Calculated properties

cubic double perovskite MoZnSr2O6, n-type carriers by HSE06+SOC => maximum S²σ/τ at 300 K 21 ×10¹⁰ W/(m K² s), maximum S²σ/τ at 600 K 45 ×10¹⁰ W/(m K² s), maximum S²σ/τ at 900 K 54 ×10¹⁰ W/(m K² s)
P63mc BeO(10-10) on P63/mmc InSe(0001) by r2SCAN+rVV10 => work of separation W_sep 0.285 J/m², shortest interfacial contact distance 3.09 Å, interface dipole potential -0.0246 eV
MnRhIrO6 (P-31c) by HSE06 hybrid DFT => calculated band gap in one spin channel 3.80 eV
FeGeP6 (No. 12) by r2SCAN meta-GGA => Fe 3d orbital occupancy per atom 7.1, centroid of the occupied Fe 3d PDOS (E_F = 0) -2.25 eV, Ge 4s orbital occupancy per atom 1.3, centroid of the occupied Ge 4s PDOS (E_F = 0) -9.90 eV, Ge 4p orbital occupancy per atom 2.5, centroid of the occupied Ge 4p PDOS (E_F = 0) -5.95 eV
Ti3Mg2O8 (No. 186), titanium monovacancy by r2SCAN with HSE06 band edges => zero-phonon line for electron capture in charge state -3 2.27 eV, lattice relaxation energy for electron capture by the -3 charge state 1.12 eV, mean phonon energy E_ph for capture of an electron by the -3 charge state 62 meV, lower bound on the Huang–Rhys factor S for electron capture in charge state -3 18.0, configuration-coordinate crossing-point barrier for electron capture by the -3 charge state 0.30 eV, photoluminescence peak energy for radiative recombination of a conduction-band electron with the defect in charge state -3 1.16 eV
Hf2VC3 (I4/mmm), P substituting for C (next to 2 Hf and 4 V), 1 in 15 by MVS => D(E) averaged from about 0.4 eV below to about 0.4 eV above E_F 0.290 states/eV per atom
SnTiCa2Si2O10 (No. 2), tin monovacancy by r2SCAN with HSE06 band edges => E(4+/3+) - E_VBM 0.61 eV, E_CBM - E(4+/3+) 4.44 eV, E(3+/2+) - E_VBM 1.25 eV, E_CBM - E(3+/2+) 3.80 eV, E(2+/1+) - E_VBM 1.40 eV, E_CBM - E(2+/1+) 3.65 eV
Ni2FeMo (No. 139) by r2SCAN+SOC => m_L(Fe) with spins along the c direction 0.054 μB, m_L(Ni) with spins along the c direction 0.007 μB, orbital moment per Ni atom (M ∥ a) 0.006 μB
Te (Pnnm) by HSE06 hybrid DFT => calculated electronic band gap 0.00 eV; vs measured: Te (P3221): band gap 0.33 eV
Bi2ZnB2O7 (bismuth zinc oxyborate) (No. 32) by r2SCAN meta-GGA (remark: without LO-TO splitting) => highest-frequency Γ mode without LO–TO splitting 1379 cm^-1
CoAlSi (P21/m) by r2SCAN meta-GGA => single-crystal elastic constant C11 354 GPa, single-crystal elastic constant C12 107 GPa, single-crystal elastic constant C13 76.5 GPa, single-crystal elastic constant C22 233 GPa, single-crystal elastic constant C23 80.7 GPa, single-crystal elastic constant C33 284 GPa
PbZrO3 (PZO) (No. 74) by r2SCAN meta-GGA => electron effective mass m* 0.35 m_0
PuFeCsCl6 (No. 5) by r2SCAN+U => net magnetic moment μ 0.11 μB per atom
antiperovskite RhFe3N (No. 221) by r2SCAN+DMFT at 600 K with no U on the anions and a fixed double counting => DMFT-calculated visible light transmission (VLT) through a 10 nm metal layer 27 %, PM-phase bandgap E_g in the DMFT calculation of optical spectra 0.0 eV, DMFT optical spectral weight below 0.5 eV relative to band theory 80 %, absorption coefficient at a wavelength of 5000 nm from dynamical mean-field theory 37.0 per μm, reflectance at a wavelength of 5000 nm from dynamical mean-field theory 88 %, DMFT solar absorptance of a flat surface 30.5 %
amorphous SiBMgON (32.5 at.% Si, 5.3 at.% B, 3.3 at.% Mg, 24.1 at.% O and 34.7 at.% N) by r2SCAN+rVV10 (remark: a learned potential made the glass) => optical relative permittivity ε_opt 3.23, static relative permittivity 6.77
RhCoTi2 (No. 225) by r2SCAN meta-GGA => average QTAIM charge of Ti 1.40 e, average QTAIM charge of Co -0.89 e, average QTAIM charge of Rh -1.91 e
Ru3NbZr2 (No. 65) by r2SCAN meta-GGA => volume-normalised absorption cross-section of a small spherical particle in water over 400–700 nm 8.9 μm²/μm³, volume-normalised absorption cross-section of a small spherical particle in water over 700–1350 nm 4.8 μm²/μm³
high-temperature WLa2O6 by r2SCAN meta-GGA => DOS effective mass m_d* of the conduction band 1.8 m_0, N_C (300 K) 6e+19 cm⁻³, splitting between the lowest and second-lowest conduction bands 0.00 eV, hole effective mass 9.4 m_0, density-of-states mass m_d* for holes 9.6 m_0, effective density of states in the valence band at 300 K 7.5e+20 cm⁻³
VHfTa2C3 (No. 8) by PET-OMat-S (machine-learned potential) => Voigt–Reuss–Hill shear modulus 132.1 GPa, Young's modulus E in the Hill approximation 329.8 GPa, ν_VRH 0.248, polycrystalline P-wave velocity 5.741 km/s, S-wave velocity of the polycrystalline material 3.321 km/s, θ_D from the mean sound velocity 473.8 K
Pd2Ni2TiHf2As4 (No. 6) by r2SCAN meta-GGA => Ni–As nearest-neighbor distance 2.37 Å, Pd–As nearest-neighbor distance 2.44 Å, Hf–As nearest-neighbor distance 2.59 Å, Ti–As nearest-neighbor distance 2.64 Å
Sc4PSe3 (Pm-3m) by r2SCAN meta-GGA (remark: without LO-TO splitting) => highest-frequency Γ mode without LO–TO splitting 284 cm^-1
I-42d CdSnAs2(110)/Fm-3m BaS(100) by r2SCAN+rVV10 => work of separation W_sep 0.51 J/m², shortest interfacial contact distance 2.60 Å, interface dipole potential 1.80 eV
Mg4CaBa5 (No. 123) by r2SCAN meta-GGA => CIE 1976 lightness 77, CIELAB a* -3, b* (CIELAB color) 1, C*_ab 3
Bi3IrS6 (P21/m) by r2SCAN+rVV10 => calculated V(∂E_g^dir/∂V) 1.10 eV, bulk modulus 38.3 GPa